Simulation summary

TaTi3AlCa5Si5O25 (P-1, #2) was studied in a hybrid's calculation of manganese's light (HSE06 ΔSCF on r²SCAN+U's structure, scaled to measurement), where its energy of Mn²⁺'s emission equals 1.969 eV.